Computed values

Q: What does r2SCAN+rVV10 give for Hg$_3$AsSe$_4$I in #186?
A: The mean on site force constant (Hg) is 70 N/m, the mean on site force constant (As) is 158 N/m, the mean on site force constant (Se) is 116 N/m and the mean on site force constant (I) is 37 N/m.

Q: What does r2SCAN give for Zr2Fe2Al in Immm?
A: The nearest neighbours (Fe–Fe) is 2.26 Å, the nearest neighbours (Fe–Al) is 2.52 Å and the nearest neighbours (Zr–Fe) is 2.78 Å.

Task: estimate the r2SCAN+rVV10 result for tetragonal TiSb$_2$(101) on orthorhombic YF$_3$(010) (remark: this method failed a lab check: work of separation).
Answer: work of separation 0.63 J/m²

Q: What does r2SCAN+rVV10 give for Cs2Y6N2Te7 in C2/m?
A: The mean Bader charge (Cs) is 0.78 e, the mean Bader charge (Y) is 1.90 e, the mean Bader charge (N) is -1.83 e and the mean Bader charge (Te) is -1.33 e.

Task: estimate the LDA (VWN) result for TlKRb$_2$I$_4$ in #10 (+2.4% [100] uniaxial strain, lateral dimensions fixed).
Answer: calculated band gap 3.26 eV

Task: estimate the r2SCAN result for PdCoTiZr in #99.
Answer: absorption of a small sphere in water (400 to 700 nm) 14 μm²/μm³ and absorption of a small sphere in water (700 to 1350 nm) 5.1 μm²/μm³

Q: What does GW (G0W0@r2SCAN) give for ordered GeTe$_{0.5}$Se$_{0.5}$ in #26?
A: The calculated band gap is 0.39 eV.

Q: What does HSE06 give for Sn$_2$NiPd in #123?
A: The calculated band gap is 0.00 eV.

Task: estimate the r2SCAN+rVV10 result for rhombohedral GeSb$_2$Te$_4$(0001) on rhombohedral MoS$_2$(0001).
Answer: work of separation 0.28 J/m², shortest distance across 3.57 Å and interface dipole -0.18 eV

Q: What does r2SCAN give for BaAsF$_{10}$B in #62?
A: The quadrupole coupling size (B) is 0.037 MHz, the highest NQR line (B) is 0.020 MHz, the field gradient Vzz (As) is -2.97 ×10²¹ V/m², the field gradient's asymmetry (As) is 0.03, the quadrupole coupling size (As) is 22.4 MHz and the highest NQR line (As) is 11.2 MHz.

Task: estimate the r2SCAN+U result for Cr$_3$Fe$_5$Bi$_8$O$_{24}$ in #1.
Answer: energy above competing phases 14 meV/atom

Q: What does HSE06 give for W$_3$In$_2$O$_{12}$ (100) in #60 (outermost layer O, subsurface O and WO, from the bulk band edges)?
A: The surface electron affinity is 3.44 eV.

Q: What does HISS give for MgCsSbBr$_6$ in #149 (P = 6 GPa)?
A: The lowest optical phonon at the zone centre (negative if imaginary) is -43.77 cm⁻¹.

Task: estimate the r2SCAN+rVV10 result for BeZnTe$_2$ in #31.
Answer: energy above hull 13 meV/atom, cohesive energy 3.13 eV/atom, density 5.45 g/cm³ and formation energy with spin-orbit coupling -0.475 eV/atom

Task: estimate the r2SCAN+rVV10 result for ordered CdTe$_{0.5}$Se$_{0.5}$ in #115.
Answer: volume 31.4 Å³/atom

Task: estimate the r2SCAN result for CaRu2SiP in I4mm.
Answer: volume 16.3 Å³/atom

Q: What does r2SCAN+U give for CrMnMg$_{14}$O$_{16}$ in #47?
A: The field gradient Vzz (Mn) is -2.53 ×10²¹ V/m², the field gradient's asymmetry (Mn) is 0.12, the quadrupole coupling size (Mn) is 20.2 MHz, the highest NQR line (Mn) is 6.03 MHz, the field gradient Vzz (Cr) is -7.57 ×10²¹ V/m² and the field gradient's asymmetry (Cr) is 0.90.

Task: estimate the HSE06 + SOC result for hole carriers in InBiSe$_3$ in #36.
Answer: Seebeck coefficient at 600 K (doping 1e+18 per cm³) 631 μV/K, Seebeck coefficient at 600 K (doping 1e+19 per cm³) 435 μV/K, Seebeck coefficient at 600 K (doping 1e+20 per cm³) 253 μV/K and Seebeck coefficient at 600 K (doping 1e+21 per cm³) 97 μV/K

Task: estimate the r2SCAN result for Ga$_3$La$_3$Si in #44.
Answer: nearest neighbours (Ga–Si) 2.44 Å, nearest neighbours (Ga–Ga) 2.51 Å, nearest neighbours (La–Ga) 3.21 Å and nearest neighbours (La–Si) 3.21 Å

Task: estimate the r2SCAN+rVV10 result for C$_{14}$H$_{34}$N$_{12}$O$_{12}$S$_4$ in #2.
Answer: energy above hull 86 meV/atom, cohesive energy 4.37 eV/atom and density 1.69 g/cm³

Q: What does r2SCAN + SOC give for hole carriers in Be$_2$ZnSe$_3$ in #9?
A: The Seebeck coefficient at 600 K (doping 1e+18 per cm³) is 605 μV/K, the Seebeck coefficient at 600 K (doping 1e+19 per cm³) is 408 μV/K, the Seebeck coefficient at 600 K (doping 1e+20 per cm³) is 222 μV/K and the Seebeck coefficient at 600 K (doping 1e+21 per cm³) is 90 μV/K.

Q: What does r2SCAN+rVV10 give for Sr3Co2O6 in R-3c (remark: the magnetic order is undecided)?
A: The net moment is 0.00 μB/atom.
As measured, Sr3Co2O6 (R-3c) has a saturation moment per atom of 0.4091 μB (powder, in a saturating field, SQUID magnetometry).

Q: What does HSE06 give for Lu5YO9 in P31m?
A: The volume is 12.9 Å³/atom.

Task: estimate the r2SCAN result for HfZrO in P3m1.
Answer: mean Bader basin volume (Hf) 18.6 Å³, mean Bader basin volume (Zr) 16.2 Å³ and mean Bader basin volume (O) 11.0 Å³